Crystal & Space group & Theory & Result & experimental value \\
\hline
hexagonal gadolinium indate & - & harmonic phonons (r2SCAN, with PBEsol's Born charges) & lowest Γ-point optical phonon frequency (r2SCAN, negative if imaginary) 64 cm-1; highest zone-centre mode frequency from r²SCAN, neglecting LO–TO splitting 634 cm-1; min. cell-doubling phonon freq. (r2SCAN, imaginary as negative) 39 cm-1; r2SCAN most negative phonon frequency (0 if no imaginary modes) 0 cm-1; highest phonon frequency calculated with r2SCAN 637 cm-1; phonon DOS centroid (r2SCAN) 306 cm-1 & highest zone-centre phonon = 607 cm⁻¹ (powder, Raman scattering) \\
Ga2K2Sn & I4/mmm & r2SCAN & Re(ε) at 633 nm 15; ε″(633 nm) 19 & - \\